{"formula": "ordered Mg0.5Hg0.5Se", "sg": "Pmn2_1, orthorhombic", "xc": "r²SCAN+rVV10", "calculated band gap [eV]": 0.84}
{"formula": "Cs4AuBr3", "sg": "Cmmm", "xc": "r2SCAN", "average electron effective mass [m_0]": 0.65}
{"formula": "CrMn4Co3", "sg": "P4/mmm, tetragonal", "xc": "r2SCAN", "imaginary dielectric function ε2 (interband only) at 0.5 eV": 80, "imaginary dielectric function ε2 (interband only) at 0.75 eV": 45, "imaginary dielectric function ε2 (interband only) at 1 eV": 30, "imaginary dielectric function ε2 (interband only) at 1.25 eV": 26, "imaginary dielectric function ε2 (interband only) at 1.5 eV": 23, "imaginary dielectric function ε2 (interband only) at 2 eV": 21}
{"formula": "Zn0.625Cd0.375Se0.5Te0.5/MgSTe (62.5% Te) heterojunction grown on GaSb(001)", "xc": "HSE06 + spin-orbit coupling", "conduction band step from Zn0.625Cd0.375Se0.5Te0.5 to MgS0.375Te0.625 [eV]": 0.791, "valence band step from MgS0.375Te0.625 to Zn0.625Cd0.375Se0.5Te0.5 [eV]": 0.461, "calculated energy gap of Zn0.625Cd0.375Se0.5Te0.5 [eV]": 1.516, "calculated energy gap of MgS0.375Te0.625 [eV]": 2.769}
{"formula": "HfMn2Pt8", "sg": "C2/m, monoclinic", "xc": "r2SCAN", "⟨q_Bader⟩(Hf) [e]": 2.00, "⟨q_Bader⟩(Mn) [e]": 1.03, "⟨q_Bader⟩(Pt) [e]": -0.51}
{"formula": "Ir2InGe", "sg": "P4/mmm, tetragonal", "xc": "r2SCAN", "frequency of the lowest Γ-point optical mode (negative values denote imaginary frequencies) [cm^-1]": 39.97}
{"formula": "Zr4Co2In4Ga", "sg": "P2/m, monoclinic", "xc": "r2SCAN", "shortest Co–Co distance [Å]": 2.61, "Zr–Co nearest-neighbor distance [Å]": 2.63, "Co–In nearest-neighbor distance [Å]": 2.79, "In–Ga nearest-neighbor distance [Å]": 2.92}
{"formula": "ZrNbO4", "sg": "C2/m", "xc": "r2SCAN", "Nb quadrupolar coupling magnitude [MHz]": 76.7, "frequency of the uppermost Nb NQR line [MHz]": 12.1}
{"formula": "spinel ZnIn2O4", "sg": "Fd-3m", "case": "electrons", "xc": "r²SCAN + spin-orbit coupling", "S (300 K, doping 1e+18 cm⁻³) [μV/K]": -298, "S (300 K, doping 1e+19 cm⁻³) [μV/K]": -124, "S (300 K, doping 1e+20 cm⁻³) [μV/K]": -33}
{"formula": "single-layer tungsten diselenide/niobium carbide (100)", "xc": "r²SCAN+rVV10", "unrelaxed interfacial cleavage energy [J/m2]": 0.536, "interlayer spacing at the contact [Å]": 3.18, "contact work function [eV]": 3.71, "vacuum level change (sheet-covered minus bare surface) [eV]": 0.143}
{"formula": "Fe4Ir2GaSi", "sg": "P-4m2, tetragonal", "xc": "r2SCAN", "bulk modulus B [GPa]": 209}
{"formula": "zinc tungstate (ZnWO4)", "sg": "P2/c, monoclinic", "xc": "a hybrid's calculation of manganese's light (HSE06 ΔSCF on r²SCAN+U's structure, scaled to measurement)", "Mn²⁺ emission energy [eV]": 1.768}